Calculated properties

DFT-r2SCAN run on La3Cd2Sb3O14 (R-3m) finished: distance to the convex hull = 0.0 meV per atom, cohesive energy per atom = 5.18 eV/atom, mass per unit volume = 6.76 g cm⁻³, formation energy per atom including spin-orbit coupling = -2.383 eV/atom
DFT-HSE06 run on CdAl2Se4 (I-42m) finished: volume per atom = 25.9 Å³ per atom; vs observed: CdAl2Se4 (I-4): volume = 25.20 Å³/atom (diffraction)